Simulation summary

According to r²SCAN+rVV10, monoclinic nickel zirconium selenide NiZr₂Se₆ (C2/m) has an interband imaginary permittivity ε″ at 3 eV of 7.7 and an interband imaginary permittivity ε″ at 5 eV of 8.5.
According to DFT (LDA), β-Si3N4 (P63/m) (remark: without LO-TO splitting) has a highest-frequency Γ mode without LO–TO splitting of 1056 1/cm. Experiment gives Si3N4 (P63/m) a highest zone-centre phonon of 1047 cm⁻¹ (Raman).
At the DFT-r2SCAN level, monoclinic Ni2 Sb3 Te1 (Pm) shows a (ρλ)_max (worst transport axis) of 19.3 ×10⁻¹⁶ Ω m².
According to r²SCAN+rVV10, monoclinic rubidium lanthanum tin sulfide RbLaSnS₄ (P2₁/m) has an atomic volume of 29.0 Å³ per atom.
At the DFT-r2SCAN level, tetragonal Ge1 La8 P5 (I-4) shows a shear modulus G of 32 GPa and a tensile modulus of 83 GPa.
According to r²SCAN+rVV10, tetragonal mercury gallium aluminum telluride HgGaAlTe₄ (I-4) has an energy above the convex hull of 2 meV per atom, a cohesive energy of 2.90 eV per atom, a mass per unit volume of 5.98 g/cc and an energy of formation including the spin-orbit interaction of -0.398 eV per atom.
At the HSE06+SOC level, holes in Ba2MgGa2P4 (C2/m) shows a thermoelectric power at 900 K and a carrier density of 1e+18 cm⁻³ of 227 μV/K, a thermoelectric power at 900 K and a carrier density of 1e+19 cm⁻³ of 508 μV/K, a thermoelectric power at 900 K and a carrier density of 1e+20 cm⁻³ of 325 μV/K and a thermoelectric power at 900 K and a carrier density of 1e+21 cm⁻³ of 134 μV/K.
According to DFT-r2SCAN, Hf3Zr3IrSb2 (P-62m) has a (ρλ)_max (worst transport axis) of 52.2 ×10⁻¹⁶ Ω m².
According to DFT-r2SCAN, tetragonal sodium yttrium cadmium oxide NaYCd₂O₄ (I4/mmm) has a VB1–VB2 splitting of 0.06 eV.
According to r²SCAN+rVV10, tetragonal Br6 Ge1 K4 (P4/mnc) has an energy above the convex hull of 24 meV per atom, a cohesive energy of 3.10 eV per atom and a mass per unit volume of 3.39 g/cc.
According to DFT-r2SCAN, orthorhombic Sr₂PtAg₂ intermetallic (Cmcm) has an interband imaginary permittivity ε″ at 0.5 eV of 36, an interband imaginary permittivity ε″ at 0.75 eV of 27, an interband imaginary permittivity ε″ at 1 eV of 16, an interband imaginary permittivity ε″ at 1.25 eV of 14, an interband imaginary permittivity ε″ at 1.5 eV of 13 and an interband imaginary permittivity ε″ at 2 eV of 8.7.
At the DFT-r2SCAN level, trigonal Li₆MgPb₂ intermetallic (P-3m1) shows a Pb 6s projected DOS at the Fermi level (states/eV per Pb atom) of 0.021 and a Pb 6p projected DOS at the Fermi level (states/eV per Pb atom) of 0.39.
According to r²SCAN with HSE06 band edges, a Dy antisite on the Ge site in hexagonal Ag1 Dy3 Ge1 S7 (P6₃) (in the growth that favours it most) (remark: further charges may be stable) has a defect formation energy with EF halfway between the VBM and CBM of 2.00 eV.
According to DFT-PBEsol, tetragonal Ru₂CoCuAl₄ intermetallic (P4mm) has a net magnetization of 0.03 Bohr magnetons per atom.
At the PBEsol+DMFT level, the (11-20) surface of Co3CuAl2 (P3m1) (3.9 Å film) shows a largest local d moment surviving at long times in the paramagnet of 1.070 μB, a largest unscreened (instantaneous) d-shell local moment of 1.653 μB and a quasiparticle mass enhancement 1/Z of 2.810.
At the rev-vdW-DF2 level, rhombohedral As1 P1 Si2 (R3m) shows an atomic volume of 21.7 Å³ per atom.
According to DFT-r2SCAN, tetragonal yttrium palladium zinc germanide Y₂Pd₄ZnGe₃ (P-4m2) has a width of the hyperbolic frequency range of 0.00 eV and an average interband ε₂ between 800 and 2500 nm of 34.
According to PBEsol+D3(BJ)+SOC, MgGa (P-6m2) has a density of states within about 0.2 eV of the Fermi energy of 0.367 states/eV per atom and a Fermi velocity averaged over the Fermi surface of 12.26 10⁵ m/s.
According to DFT-r2SCAN, a (10-10)-oriented surface of hexagonal PrPdSn intermetallic (P-62m) (top layer a half layer of PrPdSn, then Sn) has a surface relaxation Δz of the outer Pd atoms (relative to the slab center, outward positive) of -0.33 Å, a surface relaxation Δz of the outer Sn atoms (relative to the slab center, outward positive) of 0.08 Å and a surface relaxation Δz of the outer Pr atoms (relative to the slab center, outward positive) of -0.18 Å.
According to r²SCAN+D3(BJ), triclinic C₄H₁₂F₄O₂Se₂Sn₂ (P-1) (-2.4% uniaxial strain along [100]) has a calculated Eg (direct) of 4.165 eV.
At the r²SCAN+rVV10 level, orthorhombic As3 La4 S1 (Cmmm) shows a real part ε1 of the complex permittivity for 633 nm light of 9.5 and an imaginary part of the relative permittivity at 633 nm of 5.9.
At the DFT-r2SCAN level, Ba2AcPaN4 (P2/m) shows a plasma frequency of 0.63 eV, a square root of the mean-square Fermi velocity of 2.34 ×10⁵ m/s, a ρ0λ product of 317 ×10⁻¹⁶ Ω m², a lowest plasma frequency ωp of 0.48 eV, a plasma frequency along the direction where it is highest of 0.84 eV and a resistivity scaling figure of merit ρλ for the best axis of 181 ×10⁻¹⁶ Ω m².
At the DFT-HSE06 level, triclinic B1 Ba1 Te3 (P1) shows a calculated bandgap of 1.30 eV.
According to the study of adsorption in HSE06 (starting from r²SCAN's structures), a monoclinic manganese gallium iodide MnGa₂I₈(110) slab (C2/m) has a CO adsorption energy (HSE06) of -0.01 eV.